crystal	symmetry	system	method	volume [Å³/atom]	measured
BW	P-6m2	-	r²SCAN	11.4	BW (I41/amd): volume = 10.27 Å³/atom (diffraction)
Al$_5$CoNi$_3$Pt	I4/mmm	-	GGA-PBEsol	12.2	-
BaCaMo$_2$N$_2$	P-4m2	-	DFT-LDA	18.1	-
SnNi2SeS2	C2/m	-	PET-OMat-S (machine-learned potential)	18.1	-
Y2VCu3	R-3m	-	HSE12s	19.0	-
Ge$_2$O$_4$Sn	C2/m	-	GGA-PBEsol	13.9	-
Ag$_2$Cu$_3$F$_8$	C2/m	-	r²SCAN	13.7	-
BiTaO4	Pnna	-	optB86b-vdW	13.9	volume = 13.72 Å³/atom (diffraction)
In$_5$MgSc$_6$	Immm	-	r²SCAN	22.3	-
GeRhTi	Pnma	-	r²SCAN	15.1	-
BeBi$_2$Cs$_4$	R-3m	-	r2SCAN+rVV10	51.2	-
BiCa$_2$Sb$_2$	Immm	+1.2% equibiaxial strain in (100)	rMS-RPBEl	31.6	-
F$_6$NbZn	P312	at 20 gigapascals	DFT-LDA	10.0	-
AlAs$_2$Ga$_2$InSb$_2$	Cm	-2% [001] uniaxial strain	r²SCAN	26.9	-
rhombohedral LiNbO$_3$	R3c	-	PET-MAD-S 1.6 (machine-learned potential)	10.5	volume = 10.62 Å³/atom (293 K, diffraction)
MgPtSr	P-62m	-	r²SCAN	24.0	-